hcp Ru [P63/mmc] by r²SCAN → average linear thermal expansivity at T = 300 K 6.2 ppm/K, average linear CTE (300–1000 K) 6.7 ppm/K, full-QHA average linear expansion coefficient α at 300 K 6.4 ppm/K, electronic contribution to the thermal expansion coefficient 0.1 ppm/K, Gruneisen constant at 300 K 2.14, thermal pressure coefficient at 300 K 6.2 MPa/K [experiment: linear thermal expansion coefficient = 6.4 10⁻⁶/K (hcp)]
Hf1 S8 Sn6 [Fm-3m] by r²SCAN → E_form -0.68 eV per atom
Bi1 Ca1 O6 Ru1 [P-31c], for T = 300 K by r²SCAN → median group velocity vg of the heat carriers in the direction of maximum thermal conductivity 2.3 km/s, median τph (heat carriers, highest-κ direction) 15 ps
pyrite-type PbO2, uniaxial strain ε = +1.5% along [001] by LDA → cell volume per atom 13.1 Å³ per atom [experiment: unstrained PbO2 (P42/mnm): volume = 13.88 Å³/atom (diffraction)]
Mg2InSbSe2 [Imm2] by r²SCAN → incompressibility 45 GPa
chalcopyrite CdSiP2 by HSE06 with spin-orbit coupling → calculated band gap 2.00 eV [experiment: band gap = 2.2 eV]
CdI2-type ZrTe2, for T = 600 K by r2SCAN+rVV10 → median group speed of heat-carrying modes in the direction of poorest heat conduction 1.0 km/s, median τ of heat-carrying phonons along the direction of lowest κ 25 ps
Bi1 F8 Ta1 [P21/m] by HSE06 → calculated minimum direct band gap 6.29 eV, calculated band gap including spin-orbit coupling 5.73 eV, calculated lowest direct bandgap including spin-orbit interaction 5.79 eV
SrAg8Al4 [I4/mmm] by r²SCAN → average Bader charge of Sr 1.38 e, average Bader charge of Ag -0.58 e, average Bader charge of Al 0.81 e
Au1 Ni3 Si6 [R-3m] by r²SCAN → reflectance at 450 nm 48 %, reflectance at 550 nm 48 %, reflectance at 633 nm 50 %, reflectance at 650 nm 51 %
Ti3Zn2Ga [P4/mmm] by r²SCAN → calculated band gap 0.00 eV
Ag3 Bi1 Se3 [R-3] by r2SCAN+rVV10 shifted to the HSE06 gap → calculated absorption edge offset above Eg 0.15 eV, direct-transition absorption onset at α = 10 × 10⁴ cm⁻¹ 1.78 eV, α at 589 nm (direct transitions only) 42 per μm, limiting efficiency of a 0.5-micrometre-thick solar cell based on the direct absorption spectrum 27.0 %
Be2 Cs1 F8 Ga1 [R-3m] by r²SCAN → E_above_hull 25 meV atom⁻¹, E_coh 4.75 eV per atom, density ρ 3.30 g/cm3
beta-VO(PO4) [Pnma] by r²SCAN → V 3d orbital occupancy per atom 2.9, normalized first moment of the occupied V 3d projected density of states about the VBM -3.84 eV, P 3p orbital occupancy per atom 1.0, normalized first moment of the occupied P 3p projected density of states about the VBM -5.35 eV, O 2p orbital occupancy per atom 4.8, normalized first moment of the occupied O 2p projected density of states about the VBM -2.99 eV
Cl3 Fe1 Tl1 [C2/m] by r2SCAN+U+rVV10 → main component Vzz of the EFG tensor at Tl 5.10 ×10²¹ V/m², (Vxx − Vyy)/Vzz at the Tl site 0.73, main component Vzz of the EFG tensor at Fe 15.0 ×10²¹ V/m², (Vxx − Vyy)/Vzz at the Fe site 0.18
a-Ta2O5, O vacancy (VO), site-averaged by HSE06 (remark: this method missed its lab check; a learned potential made the glass) → ε_vert(+1→+2) − E_VBM 3.25 eV, vertical defect level below Ec, charge state +1 to +2 1.65 eV, ε_vert(0→+1) − E_VBM 2.79 eV, vertical defect level below Ec, charge state 0 to +1 2.11 eV, ε_vert(-1→0) − E_VBM 3.49 eV, vertical defect level below Ec, charge state -1 to 0 1.42 eV
C3 Mg1 Zr4 [R-3m] by r²SCAN → absorptive part ε2 of the interband dielectric function averaged from 800 to 2500 nm 28
Nb1 Se1 Ta1 [P4mm], P4mm-ordered, unlike-pair fraction 27% by r2SCAN+D3(BJ) → a 3.374 Å, unit-cell edge length c 9.856 Å, density ρ 10.45 g/cm3, average distance from each atom to its closest neighbor 2.713 Å
Ge1 H6 K2 [Fm-3m] by GGA-PBEsol → frequency of the lowest Γ-point optical mode (negative values denote imaginary frequencies) 128.1 cm^-1
Ag2 Ge3 Rh1 Sc3 [Amm2] by GGA-PBEsol → incompressibility 119 GPa
Ba4PtF [Cmcm] by r²SCAN → C44 13.5 GPa, C55 8.0 GPa, C66 5.0 GPa
Pd12 Pt6 Sn1 [R-3] by r²SCAN → Pd 4d partial density of states at the Fermi level per eV per Pd atom 1.22, Pt 5d partial density of states at the Fermi level per eV per Pt atom 1.76, Sn 5s partial density of states at the Fermi level per eV per Sn atom 0.084, Sn 5p partial density of states at the Fermi level per eV per Sn atom 0.19
Ce1 N2 Pa1 Se1 [I4mm] by r²SCAN → Pa 5f orbital occupancy per atom 1.5, mean energy of the filled protactinium 5f states measured from the Fermi level -3.12 eV, N 2p orbital occupancy per atom 3.7, mean energy of the filled nitrogen 2p states measured from the Fermi level -3.84 eV, Se 4p orbital occupancy per atom 4.6, mean energy of the filled selenium 4p states measured from the Fermi level -3.43 eV
As6 B7 N1 [R3] by GW (G0W0 from r2SCAN) → calculated direct band gap 3.272 eV